[BLYP] rock-salt ZrC [Fm-3m], +0.75% biaxial strain in the (001) plane: density of states N(E) averaged over approximately EF ± 0.2 eV = 0.152 states/eV per atom, mean magnitude of the group velocity on the Fermi surface = 5.493 10⁵ m/s, Drude plasma energy ħω_p averaged over directions = 2.972 eV, in-plane Drude plasma frequency = 2.974 eV, mean ρ0 × λ over crystal directions = 35.04 10⁻¹⁶ Ω m², in-plane ρλ product = 34.66 10⁻¹⁶ Ω m²
[PBEsol] cubic Li₂S: calculated minimum vertical band gap = 4.213 eV
[PBE] hexagonal close-packed Zn (remark: doubtful): mean magnitude of the group velocity on the Fermi surface = 13.77 10⁵ m/s
[r2SCAN+rVV10] Li2Mg4NiMnO8 [I4/mmm]: maximum magnetic moment on an individual atom = 2.67 μB, saturation magnetic polarisation Js = 0.42 T, magnetic energy difference ΔE = E_other − EFM (lowest-energy other order) = 37 meV per magnetic atom
[r2SCAN+U] CoKO₂ [I4̄2d, no. 122]: maximum magnetic moment on an individual atom = 2.74 μB, saturation magnetic polarisation Js = 0.00 T, magnetic energy difference ΔE = E_other − EFM (lowest-energy other order) = -305 meV per magnetic atom
[PBE] Ba₂Ag₂Se₃ [R3̄m, no. 166]: ΔHf = -1.23 eV/atom
[PBE] Rh₂Te [I4/mmm, no. 139]: K0 = 155 GPa
[G₀W₀@r2SCAN] FeMnO₂ [C2/m, no. 12], start: r²SCAN: CBM spin splitting (G0W0, r²SCAN starting point) = 0.00 eV, VBM spin splitting from G0W0 with an r2SCAN starting point = 0.00 eV
[PET-OMat-S (machine-learned potential)] cubic perovskite CsCaF3 [Pm-3m], at 6 GPa: direction-averaged lattice contribution to the thermal conductivity at 300 K = 3.086 W m-1 K-1, κl,avg (300 K, no isotope scattering) = 3.099 W m-1 K-1
[r2SCAN] WNpB₄ [Pbam, no. 55]: D_calc = 11.94 g/cc, energy relative to competing phases = -18 meV per atom, cohesive energy Ec = 6.73 eV/atom, N(EF) = 0.24 per eV per atom
[HSEsol] Li3Sb [Fm-3m]: volume = 17.0 Å3/atom; vs measured: volume 17.75 Å³/atom (diffraction)
[PBEsol+U] Li₂H₂OS [Pm, no. 6] (remark: doubtful): orientationally averaged effective hole mass (harmonic average) = 0.787 m_0
[HSE06@PBE] alpha-NaFeO2-type BiKS₂: calculated bandgap = 2.14 eV; vs measured: band gap 1.55 eV (powder, diffuse reflectance)
[PBEsol with the coupling to phonons] CuBaSi [P6₃/mmc, no. 194]: linear specific heat coefficient = 7.70 mJ/(mol K²)
[r2SCAN, with polar phonons by Feynman's polaron] Na2BiSbO6 [R3]: large-polaron mass m_pol (electrons) = 0.639 m_0
[r2SCAN] galena (PbS) [Fm3̄m, no. 225], under biaxial strain of +2% in the (001) plane: calculated minimum vertical band gap = 0.804 eV; vs measured: unstrained PbS (rocksalt, Fm-3m): smallest direct gap 0.41 eV (300 K, direct)
[PET-MAD-S 1.6 (machine-learned potential)] SnCuPdSb [P3m1, no. 156]: lowest q = 0 optical phonon frequency ν_opt (minus sign if imaginary) = 100.1 cm⁻¹
[PBE] Sn₂Cu₂ZrMg [I4̄2d, no. 122]: ΔHf = -0.27 eV/atom
[LDA] BGaP2 [P-4m2]: lowest q = 0 optical phonon frequency ν_opt (minus sign if imaginary) = 165.4 cm⁻¹
[PET-MAD-S 1.6+D3(BJ) (machine-learned potential)] Sb4SSe2Te3 [Cm], sheet, 1 layer: cleavage energy = 0.33 J/m²
[r2SCAN] Ir₃Rh₃V₂ [R3̄m, no. 166]: D_calc = 15.03 g/cc, energy relative to competing phases = 5 meV per atom, cohesive energy Ec = 6.36 eV/atom, N(EF) = 0.49 per eV per atom
[r2SCAN] LuThS2 [R-3m]: ΔHf = -2.06 eV/atom
[PBE] β-SiC, [001]–[110] shear strain: +3.6% (remark: doubtful): effective mass of electrons = 0.29 m_0; vs measured: unstrained SiC (3C, F-43m): electron mass 0.32 m_e (conductivity)
[r2SCAN] Bi2Si2O7 [P-1]: ΔHf = -2.26 eV/atom